DFT results

r²SCAN+rVV10 run on amorphous Ge39As22Te39 (remark: a learned potential made the glass; this method failed its lab check; its conductivities tend to be low) finished: k_AF (T = 600 K) = 0.163 W/m-K
BEEF-vdW run on Ti3Se2 in I4/mmm, no. 139 finished: bulk modulus B_0 = 45 GPa
r²SCAN+rVV10 with HSE06 band edges run on GaS on HfNI (remark: this method failed a lab check: barrier for holes) finished: valence band discontinuity ΔE_v (positive if higher in HfNI) = 1.60 eV
r²SCAN run on La2ZnRhO6 in R-3 finished: Zn quadrupolar coupling constant C_Q (absolute value) = 4.31 MHz, highest ν_NQR(Zn) = 1.27 MHz, principal EFG component V_zz at the Rh site = -15.6 ×10²¹ V/m², Rh-site field-gradient asymmetry parameter = 0.46, principal EFG component V_zz at the O site = 9.06 ×10²¹ V/m², O-site field-gradient asymmetry parameter = 0.19
r²SCAN run on Ba2NF in R-3m, no. 166, neutral vacancy on the Ba sublattice (V_Ba), Ba-rich finished: ΔE_f = 2.93 eV
r²SCAN+rVV10 run on NpO2(CO3) in Imm2 finished: enthalpy of formation = -2.35 eV/atom
HSE06 run on SnY2Se4 in R-3m, no. 166 finished: calculated minimum direct energy gap = 1.54 eV, calculated E_g (with SOC) = 1.48 eV
r²SCAN run on AgY2Cd in P4/mmm, no. 123, on the lattice of MgY2Ag finished: mean NN distance = 3.194 Å, average nearest-neighbor distance at the 14-coordinate Cd site = 3.457 Å
r²SCAN run on vasilite (Pd16S7) finished: resistivity temperature coefficient α at 300 K = 0.36 % per K, volume resistivity at 77 K = 36 μΩ cm, 300 K resistivity of a 8 nm line along the most conductive of the three axes = 240 μΩ cm, electronic mean free path λ at T = 300 K weighted by contribution to the current = 2.0 nm, Drude relaxation time at 300 K = 7.0 fs, electronic heat conductivity λ_e at 300 K by the Wiedemann–Franz–Lorenz law = 3.8 W/m-K
DD-r²SCANH with spin-orbit coupling run on Zn2MgO3 in Cmc2_1, no. 36 finished: calculated band-gap energy = 4.74 eV; vs experiment: Zn2MgO3 (alloy, P63mc): band gap 3.99 eV (film, optical transmission)
r²SCAN run on four-layer hexagonal barium ruthenium trioxide, at 300 K finished: cubic force at classical thermal amplitudes (% of harmonic) = 19, percentage share of four-phonon interactions in the scattering of heat-conducting phonons = 12, wave-like tunneling share of κ_L in percent = 8
DD-RSH-CAM run on Mg2CdTe3 in Cc, Li on Cd's site (remark: further charges may be stable) finished: transition level ε(+/−) measured from the VBM = 0.54 eV, transition level ε(+/−) measured down from the CBM = 2.76 eV